First-principles data

* Ba2As (P21/c): r2SCAN+rVV10 net magnetic moment μ 0.0 μB per atom
* TaFrCl6 (C2/c, #15): r2SCAN+rVV10 n(Ta 5d) per atom summed over filled states 3.2, n(Cl 3p) per atom summed over filled states 5.4, mean energy of the filled chlorine 3p states measured from the valence band edge -1.45 eV
* Ba5Si2Te (I4/mcm, #140): r2SCAN volume per atom 39 A^3/atom
* skippenite (Bi2Se2Te), +3.6% uniaxial strain along [0001]: r2SCAN+D3(BJ) (remark: doubtful: two programs disagree under rev-vdW-DF2) harmonic mean of the directional hole effective masses 0.597 m0
* Cu2IrNiSc4 (R-3m, #166): r2SCAN unscreened Drude plasma energy 4.69 eV, minimum unscreened plasma energy over polarizations 4.61 eV, energy of the lowest-lying plasmon 13.39 eV, −Re(ε)/Im(ε) at a wavelength of 633 nm 0.05, solar absorptivity of the opaque material 42 %, VLT (10 nm film) 39 %
* barium cuprate (Cmmm, #65): r2SCAN volume per atom 15 A^3/atom
* PdRaCl6 (R-3m, #166): PET-MAD-S 1.6 (machine-learned potential) C44 13.59 GPa, ν (Hill average) 0.306, polycrystalline longitudinal sound velocity 2.915 km/s, shear sound speed (polycrystalline) 1.540 km/s, Debye temperature ΘD from the average sound velocity 170.7 K
* Al3C (R-3m, #166): r2SCAN ratio of absorption cross-section to particle volume for a small sphere suspended in water at wavelengths of 400 to 700 nm 14 μm²/μm³, ratio of absorption cross-section to particle volume for a small sphere suspended in water at wavelengths of 700 to 1350 nm 5.3 μm²/μm³
* Zr (Fm-3m): rMS-RPBEl volume per atom 23 A^3/atom [measured: Zr (Im-3m): volume = 23.72 Å³/atom (diffraction)]
* InGeP (Pmn21, #31): r2SCAN+rVV10 calculated bandgap energy 0.7 eV
* C15H15NO2 (P-1, #2): r2SCAN+rVV10 VB1–VB2 splitting 0.10 eV
* Ga7Ag5Sr (Imm2, #44): r2SCAN width of the hyperbolic region 0.00 eV, average interband contribution to Im(ε) in the 800–2500 nm range 71
* GaTl2LiI4 (P2/m, #10): r2SCAN+rVV10 shifted to the HSE06 gap refractive index n (λ → ∞) 2.46, high-frequency dielectric constant 6.05, index of refraction at 589 nm 2.73, long-wavelength Δn 0.074, refractive-index anisotropy at 589 nm 0.063, direct-transition absorption onset at α = 1 × 10⁴ cm⁻¹ 2.27 eV
* Ag8Mg2Sb (C2/m, #12): r2SCAN K0 85 GPa
* AgScAs2 (P4/nmm, #129): r2SCAN volume per atom 19 A^3/atom
* Ga6Zn2Ba (P4/mmm, #123), neutral missing zinc atom (v_Zn), 36-atom cell, from the pure elements: HSE06 (remark: doubtful: it includes the strain energy of another functional's geometry) energy of formation 0.7 eV
* Sn2GaBa3O9 (P-3m1, #164): r2SCAN average Bader volume per Ba atom 21.3 Å3, average Bader volume per Ga atom 7.0 Å3, average Bader volume per Sn atom 9.5 Å3, average Bader volume per O atom 12.9 Å3
* alpha-cobalt pyrophosphate, double counting: following, bands: pbesol, kelvin: 600: PBEsol+DMFT at 600 K relative DMFT spectral weight of the magnetic ions at the poorer gap edge (taken as 0 for no gap or a gap set by a wide band) 93 %
* Th4P3N2 (C2/m, #12): r2SCAN n(N 2p) per atom summed over filled states 3.8, centre of gravity of the occupied N 2p states with respect to the Fermi energy -3.65 eV
* ErBi2O4Cl (P4/mmm), Zr on Er's site, in the growth that favours it most: r2SCAN with HSE06 band edges formation energy in the +1 charge state with the Fermi level at the valence band maximum -2.08 eV, formation energy in the 0 charge state with the Fermi level at the valence band maximum 0.36 eV
* Sc5GeTe4 (C2/m, #12), (31-2) face: the study of adsorption in HSE06 (starting from r2SCAN's structures) oxygen adsorption energy calculated with the HSE06 hybrid functional -0.959 eV
* Ir3Ru2Gd2B4 (Fmmm, #69), Ir-193 Mossbauer data: r2SCAN mean isomer shift δ with respect to metallic iridium 0.87 mm/s
* defect chalcopyrite Al2HgTe4: r2SCAN+rVV10 crystal density 5.65 g/cm^3, signed distance to the hull of all other phases (positive above) -29 meV per atom, E_coh 3.06 eV/atom [measured: density = 5.81 g/cm³ (defect chalcopyrite, structure assignment uncertain)]
* cubic gallium arsenide, chromium dopant on a gallium site (Cr_Ga): r2SCAN with HSE06 band edges no-phonon line energy for hole trapping by the defect in charge state -1 0.83 eV, E_rel (h⁺ capture at q = -1) 0.12 eV, mean energy of the phonons coupled to hole capture by a centre of charge -1 22 meV, lower limit of the Huang-Rhys parameter for hole capture at q = -1 5.7, classical hole capture barrier from the configuration coordinate diagram (initial charge -1) 1.01 eV, PL peak position for radiative hole capture by the -1 charge state 0.71 eV
* Ag2K2GeS4 (Fddd, #70), at 300 K: r2SCAN size of cubic forces relative to harmonic forces in per cent for classical thermal motion 23, percent 4-phonon contribution to τ⁻¹ of heat-carrying phonons 25, coherences' conductivity κC as a percentage of total lattice thermal conductivity 29
* Al22Mg7O40 (Cm, #8): r2SCAN elastic stiffness constant C11 374 GPa, elastic stiffness constant C12 129 GPa, elastic stiffness constant C13 98.0 GPa, elastic stiffness constant C22 396 GPa, elastic stiffness constant C23 98.3 GPa, elastic stiffness constant C33 416 GPa
* calcite-type magnesium carbonate, fluorine dopant on an oxygen site (F_O): r2SCAN with HSE06 band edges (0/+) defect level above the top of the valence band 4.00 eV, (0/+) defect level below the bottom of the conduction band 3.16 eV, (−/0) defect level above the top of the valence band 5.17 eV, (−/0) defect level below the bottom of the conduction band 1.99 eV
* C3H11AlOSi (C2/c, #15): r2SCAN with spin–orbit coupling spin-splitting energy ΔE (VB) 0.00 meV, VB spin-splitting coefficient α 0.00 eV Å, spin splitting ΔCB 0.00 meV, conduction-band spin-splitting coefficient α 0.00 eV Å
* Pd4Ba2GeAs3 (P-4m2, #115): r2SCAN average net Bader charge per Ba atom 1.29 e, average net Bader charge per Pd atom -0.38 e, average net Bader charge per Ge atom 0.09 e, average net Bader charge per As atom -0.38 e
* Ga4FeMgO8 (Cm, #8): r2SCAN+U n-type DOS effective mass 0.28 m0, effective density of states for electrons at T = 300 K 3.6e+18 per cm³, energy of the next same-spin conduction band above the lowest conduction band 2.27 eV, hole mass 22 m0, valence-band density-of-states effective mass 17 m0, 300 K effective density of valence-band states NV 1.8e+21 per cm³
* Se2S (P21), at 300 K: r2SCAN+rVV10 size of cubic forces relative to harmonic forces in per cent for classical thermal motion 19, percent 4-phonon contribution to τ⁻¹ of heat-carrying phonons 19, coherences' conductivity κC as a percentage of total lattice thermal conductivity 4
* Cu2Zr4C (Fd-3m, #227): r2SCAN interband contribution to ε2 at 0.5 eV 78, interband contribution to ε2 at 0.75 eV 49, interband contribution to ε2 at 1 eV 32, interband contribution to ε2 at 1.25 eV 26, interband contribution to ε2 at 1.5 eV 21, interband contribution to ε2 at 2 eV 18